First-principles data

Li4La3Ge4 (#71); r²SCAN; modulus of rigidity 41.7 GPa; Young's modulus (Y) 101 GPa; Poisson's ratio σ 0.21; ρ 5.15 g cm⁻³; incompressibility K 56.3 GPa; universal anisotropy 0.37
Cu2Au5Ga (#139); r²SCAN; modulus of rigidity 25.5 GPa; Young's modulus (Y) 72.3 GPa; Poisson's ratio σ 0.42; ρ 15.4 g cm⁻³; incompressibility K 148 GPa; universal anisotropy 1.0
Na2ICl (R-3m); r2SCAN+rVV10; modulus of rigidity 14 GPa; Young's modulus (Y) 34 GPa
Ba2Ag2ZnO2Se2 (#139); r²SCAN; modulus of rigidity 34.5 GPa; Young's modulus (Y) 88.7 GPa; Poisson's ratio σ 0.28; ρ 6.84 g cm⁻³; incompressibility K 65.5 GPa; universal anisotropy 0.62
PdZrTe (#129); r²SCAN; modulus of rigidity 22 GPa; Young's modulus (Y) 61 GPa
HfTaNbC3 (#44); r²SCAN; modulus of rigidity 218 GPa; Young's modulus (Y) 526 GPa
KUSe3 (Pnma); r2SCAN+rVV10; modulus of rigidity 14 GPa; Young's modulus (Y) 35 GPa
ThGeO4 (I41/a); r²SCAN; modulus of rigidity 70.9 GPa; Young's modulus (Y) 189 GPa; Poisson's ratio σ 0.33; ρ 7.99 g cm⁻³; incompressibility K 188 GPa; universal anisotropy 0.40 [measured: density = 8.05 g/cm³ (scheelite (α), X-ray density), bulk modulus = 186 GPa (powder, synchrotron XRD in diamond-anvil cell)]
C10H12ClN3O (P-1); r2SCAN+rVV10; modulus of rigidity 5.3 GPa; Young's modulus (Y) 14.3 GPa; Poisson's ratio σ 0.34; ρ 1.51 g cm⁻³; incompressibility K 14.0 GPa; universal anisotropy 11
TiAuGa (#216); r²SCAN; modulus of rigidity 51.7 GPa; Young's modulus (Y) 137 GPa; Poisson's ratio σ 0.33; ρ 9.44 g cm⁻³; incompressibility K 132 GPa; universal anisotropy 0.96
LaPd4As2 (#136); r²SCAN; modulus of rigidity 43.8 GPa; Young's modulus (Y) 119 GPa; Poisson's ratio σ 0.35; ρ 9.50 g cm⁻³; incompressibility K 136 GPa; universal anisotropy 0.25
Ba2ZrF8 (#62); r²SCAN; modulus of rigidity 27 GPa; Young's modulus (Y) 71 GPa
Mg2PdGa3 (#25); r²SCAN; modulus of rigidity 22.7 GPa; Young's modulus (Y) 61.4 GPa; Poisson's ratio σ 0.35; ρ 5.79 g cm⁻³; incompressibility K 58.8 GPa; universal anisotropy 4.3
triiron silicide (Fe3Si) (#123); r²SCAN; modulus of rigidity 78 GPa; Young's modulus (Y) 202 GPa [measured: Fe3Si (Fm-3m): shear modulus = 88 GPa (experimental value quoted from Rausch and Kayser), Young's modulus = 203.07 GPa]
La6As3TeSe2 (C2/m); r2SCAN+rVV10; modulus of rigidity 39.6 GPa; Young's modulus (Y) 100 GPa; Poisson's ratio σ 0.26; ρ 6.26 g cm⁻³; incompressibility K 70.5 GPa; universal anisotropy 1.6
In2TeS4 (#87); r²SCAN; modulus of rigidity 16 GPa; Young's modulus (Y) 38 GPa
YPd3Zn2 (#194); r²SCAN; modulus of rigidity 35.0 GPa; Young's modulus (Y) 95.8 GPa; Poisson's ratio σ 0.37; ρ 8.84 g cm⁻³; incompressibility K 119 GPa; universal anisotropy 0.12
NbAgZn2 (P4/mmm); r²SCAN; modulus of rigidity 53.4 GPa; Young's modulus (Y) 141 GPa; Poisson's ratio σ 0.32; ρ 8.77 g cm⁻³; incompressibility K 130 GPa; universal anisotropy 1.4
MnPt5As (#123); r²SCAN; modulus of rigidity 73.7 GPa; Young's modulus (Y) 198 GPa; Poisson's ratio σ 0.34; ρ 16.6 g cm⁻³; incompressibility K 210 GPa; universal anisotropy 0.32
ZrPdCu4 (#216); r²SCAN; modulus of rigidity 69.0 GPa; Young's modulus (Y) 182 GPa; Poisson's ratio σ 0.32; ρ 9.29 g cm⁻³; incompressibility K 169 GPa; universal anisotropy 0.02
inverse spinel magnesium orthostannate (#74); r²SCAN; modulus of rigidity 75 GPa; Young's modulus (Y) 192 GPa
RuO2 (P42/mnm); r²SCAN; modulus of rigidity 109 GPa; Young's modulus (Y) 288 GPa
LaYCo2Sn2C (#8); r²SCAN; modulus of rigidity 40.9 GPa; Young's modulus (Y) 107 GPa; Poisson's ratio σ 0.31; ρ 7.18 g cm⁻³; incompressibility K 92.9 GPa; universal anisotropy 0.33
NbOsIr (#141); r²SCAN; modulus of rigidity 152 GPa; Young's modulus (Y) 393 GPa